Computed values

Within hybrid DFT (HSE06), RbAuUSe3 in Cmcm is found to have an electronic permittivity of 6.37, a refractive index of 2.52, a birefringence of 0.596, a reflectance below the gap of 0.187 and an electronic polarisability of 25.7 Å³ per formula unit. cubic ZrCrRuAl in F4̄3m was studied in DFT (r2SCAN), where its electrons per atom (filled shells, Zr 4d) equals 3.1, its band centre from the valence band top (filled shells, Zr 4d) equals -2.46 eV, its electrons per atom (filled shells, Cr 3d) equals 5.0, its band centre from the valence band top (filled shells, Cr 3d) equals -2.36 eV, its electrons per atom (filled shells, Ru 4d) equals 7.4 and its band centre from the valence band top (filled shells, Ru 4d) equals -2.37 eV. a film of LaOF(100) on InP(110) was studied in r²SCAN+rVV10 with HSE06 band edges, where its valence offset (film less substrate) equals -2.61 eV and its conduction offset (film less substrate) equals 2.40 eV. Within r²SCAN+D4, Ra5Hg3Sb in I4/mmm is found to have a bulk modulus of 22 GPa. Within DFT (r2SCAN), tetragonal Ba₄SrAu₅ in P4/mmm is found to have a states at the Fermi level per eV per atom of its element (Ba 5d) of 1.07, a states at the Fermi level per eV per atom of its element (Sr 4d) of 0.79 and a states at the Fermi level per eV per atom of its element (Au 5d) of 0.054. trigonal LuSi₃O in P3̄m1 was studied in hybrid DFT (HSE06), where its calculated least direct gap equals 2.02 eV. Within r²SCAN+rVV10, rhombohedral GaC₃NH₁₂ in R3m is found to have an energy above hull of 195 meV/atom, a cohesive energy of 3.59 eV/atom and a density of 1.41 g/cm³. CaRuPtSi2 in I-4m2 was studied in HSE12, where its lowest optical phonon at the zone centre (negative if imaginary) equals 150.5 cm⁻¹. Within r²SCAN+rVV10, triclinic titanium(IV) iodate in P1̄ (T = 300 K) is found to have a median speed (heat carriers along the best direction) of 2.0 km/s and a median lifetime (heat carriers along the best direction) of 2.4 ps. Within r²SCAN shifted to the HSE06 gap, monoclinic NaCu(SO₄)₂ in C2/m is found to have a refractive index at long wavelengths of 2.14, an electronic permittivity of 4.60, a refractive index at 589 nm of 3.21, a birefringence at long wavelengths of 0.272, a birefringence at 589 nm of 0.857 and an onset of direct absorption at 1 per μm of 1.85 eV. Within r²SCAN+rVV10, monoclinic CsAgPaTe₄ in P2₁/m is found to have a states at Fermi level with spin-orbit coupling of 0.33 per eV per atom. triclinic RaSi₇P₁₀ in P1 was studied in r²SCAN shifted to the HSE06 gap, where its calculated onset above band gap equals 0.29 eV, its onset of direct absorption at 10 per μm equals 2.61 eV, its direct absorption at 589 nm equals 3.9 per μm and its efficiency of an ideal solar cell 0.5 μm thick by direct absorption equals 22.9 %. Within PET-OMat-S (machine-learned potential), KS in P63/mmc is found to have a lowest optical phonon at the zone centre (negative if imaginary) of 35.61 cm⁻¹. hexagonal TaRuCo in P6₃/mmc was studied in DFT (PBEsol), where its density of states within about 0.2 eV of the Fermi level equals 0.657 states/eV per atom, its shear modulus (Hill average) equals 113.9 GPa, its Young's modulus (Hill average) equals 301.3 GPa, its elastic constant C11 equals 488.1 GPa, its elastic constant C12 equals 206.4 GPa and its elastic constant C13 equals 165.4 GPa. Within DFT (r2SCAN), Ba2H3Br in P-3m1 (at 300 K) is found to have a lattice thermal conductivity within one 100 nm grain (a) of 2.3 W/(m K), a lattice thermal conductivity within one 100 nm grain (b) of 2.3 W/(m K) and a lattice thermal conductivity within one 100 nm grain (c) of 1.9 W/(m K). Within DFT (r2SCAN), orthorhombic BaSr₂PbO₅ in Immm is found to have an electron mass (along a) of 0.41 m_e, an electron mass (along c) of 0.41 m_e and an electron mass (along b) of 0.56 m_e. orthorhombic sodium orthonitrate in Pbca was studied in hybrid DFT (HSE06), where its calculated band gap equals 5.91 eV. Within r²SCAN+rVV10, KLaVS4 in P-1 is found to have an energy of formation of -1.68 eV/atom. Within r²SCAN+rVV10 with HSE06 band edges, a missing Zn atom in orthorhombic CsTmZnSe₃ in Cmcm (remark: further charges may be stable) is found to have an emission width at 300 K (electron capture at charge -1) of 0.42 eV. Within r²SCAN + SOC, free holes in tetragonal Cu₄TiTe₄ in I4̄2m (remark: The undoped crystal's own electrons and holes change the coefficient by 10 μV/K or more up to 10¹⁹ per cm³ at 900 K, and the second set's often at heavier doping and lower temperature too. Those values hang on the gap, and on giving electrons and holes the same relaxation time. r2SCAN usually makes a gap too narrow. HSE06 gives these bands a gap of 1.47 eV) is found to have a highest power factor over relaxation time (300 K) of 18 ×10¹⁰ W/(m K² s), a highest power factor over relaxation time (600 K) of 41 ×10¹⁰ W/(m K² s) and a highest power factor over relaxation time (900 K) of 53 ×10¹⁰ W/(m K² s). orthorhombic HfNbAs₂Te₂ in Imm2 was studied in DFT (r2SCAN), where its energy of formation equals -0.71 eV/atom. Free holes in tetragonal Zn₅In₂S₈ in I4̄m2 was studied in r²SCAN + SOC, where its Seebeck coefficient at 600 K (doping 1e+18 per cm³) equals 717 μV/K, its Seebeck coefficient at 600 K (doping 1e+19 per cm³) equals 519 μV/K, its Seebeck coefficient at 600 K (doping 1e+20 per cm³) equals 324 μV/K and its Seebeck coefficient at 600 K (doping 1e+21 per cm³) equals 145 μV/K. Within hybrid DFT (HSE06), orthorhombic Rb₂BaNpO₅ in Immm is found to have a calculated band gap of 4.03 eV. a film of RbBr(110) on Ge(110), fit 2 was studied in r²SCAN+rVV10 with HSE06 band edges, where its valence offset (film less substrate) equals -3.70 eV and its conduction offset (film less substrate) equals 0.986 eV. orthorhombic Ba₅Au₄ in Cmce was studied in DFT (PBEsol), where its density equals 8.02 g/cm³, its energy above competing phases equals 8 meV/atom and its states at Fermi level equals 0.66 per eV per atom. Within r²SCAN+rVV10, orthorhombic copper barium tin selenide in Ama2 is found to have a volume of 26.1 Å³/atom. Experimentally, it has a volume of 26.37 Å³/atom (298 K, diffraction). tetragonal TiCuAg in P4/nmm was studied in DFT (r2SCAN), where its elastic constant (C11) equals 183 GPa, its elastic constant (C12) equals 78.1 GPa, its elastic constant (C13) equals 111 GPa, its elastic constant (C33) equals 147 GPa, its elastic constant (C44) equals 69.9 GPa and its elastic constant (C66) equals 43.4 GPa. Within r²SCAN+rVV10, rhombohedral SrAg₄Br₈ in R3̄m is found to have an energy of formation of -0.77 eV/atom. Within HSE06 + SOC, conduction electrons in orthorhombic indium(III) telluride in Imm2 is found to have a Seebeck coefficient at 300 K (doping 1e+18 per cm³) of -225 μV/K, a Seebeck coefficient at 300 K (doping 1e+19 per cm³) of -82 μV/K and a Seebeck coefficient at 300 K (doping 1e+20 per cm³) of -88 μV/K. MgTiPd2Bi2 in I-42d was studied in DFT (r2SCAN), where its nearest neighbours (Ti–Pd) equals 2.69 Å, its nearest neighbours (Pd–Bi) equals 2.73 Å and its nearest neighbours (Mg–Pd) equals 2.84 Å. trigonal BaMgVF₆ in P3̄1c was studied in r²SCAN+U, where its elastic constant (C11) equals 98.8 GPa, its elastic constant (C12) equals 58.4 GPa, its elastic constant (C13) equals 51.1 GPa, its elastic constant (C33) equals 81.3 GPa, its elastic constant (C44) equals 32.8 GPa and its elastic constant (C15) equals 12.1 GPa. YZr5N4 in C2/m was studied in DFT (r2SCAN), where its field gradient Vzz (Y) equals -4.73 ×10²¹ V/m² and its field gradient's asymmetry (Y) equals 0.51.